- PdNb$_2$S$_6$ [C2/m, monoclinic]: r2SCAN+rVV10 volume 19 Å³ per atom
- AlMo$_8$ [C2/m, monoclinic]: TM volume 15 Å³ per atom
- MoTaB$_4$ [Immm, orthorhombic]: r²SCAN volume 9 Å³ per atom
- MoLi$_2$NaF$_6$ [R$\bar{3}$, rhombohedral], under uniaxial strain of +3% in the [0001] direction: HSE volume 12 Å³ per atom
- AlB2-type TiB$_2$ [P6/mmm, hexagonal], under uniaxial strain of +3.6% in the [11$\bar{2}$0] direction: r²SCAN volume 9 Å³ per atom [measured: unstrained TiB2 (P6/mmm): volume = 8.55 Å³/atom (diffraction)]
- BaRu2O6 [Pbam]: r²SCAN volume 13 Å³ per atom
- Al$_4$N$_2$PAs [I$\bar{4}$, tetragonal]: r²SCAN volume 15 Å³ per atom
- Ag$_5$MgCa$_6$ [P2/m, monoclinic]: r²SCAN volume 26 Å³ per atom
- YLaAs$_2$Te$_2$ [P2$_1$/m, monoclinic], 2/2 superlattice: r²SCAN volume 27 Å³ per atom
- La2Zn3Hg5 [C2]: GGA-PBEsol volume 23 Å³ per atom
- InTlSiF$_6$ [Fm$\bar{3}$m, cubic]: r2SCAN+rVV10 volume 16 Å³ per atom
- zinc-blende Si$_{0.5}$Ge$_{0.5}$, under uniaxial strain of +3.6% in the [001] direction: PET-OMAD-S (machine-learned potential) volume 22 Å³ per atom
- HfTeSe4 [P2/m]: r2SCAN+rVV10 volume 27 Å³ per atom
- C16H8In2O10 [I4122]: r2SCAN+rVV10 volume 21 Å³ per atom
- MgZrO3 [P4mm]: r2SCAN+rVV10 volume 14 Å³ per atom
- Cu$_2$Ti$_2$C [R$\bar{3}$m, rhombohedral]: MACE-MPA-0 (machine-learned potential) volume 13 Å³ per atom
- CTe$_2$ [Pnma, orthorhombic]: r2SCAN+rVV10 volume 34 Å³ per atom
- InZn$_3$LiS$_5$ [C2, monoclinic]: r2SCAN+rVV10 volume 20 Å³ per atom
- Cu6HfTaTe7I [Cm]: r2SCAN+rVV10 volume 26 Å³ per atom
- Zr$_3$O$_2$ [R$\bar{3}$c, rhombohedral]: r²SCAN volume 14 Å³ per atom
- Zn3CoTaN4 [P21/c]: r²SCAN volume 13 Å³ per atom
- PdTiO2 [Pmma]: r2SCAN+U+rVV10 volume 12 Å³ per atom
- ordered Ba$_{0.5}$Sr$_{0.5}$Se$_{0.75}$Te$_{0.25}$ [I4/mmm, tetragonal]: GGA-PBEsol volume 35 Å³ per atom
- CaTlRbCl$_6$ [P312, trigonal]: r2SCAN+rVV10 volume 32 Å³ per atom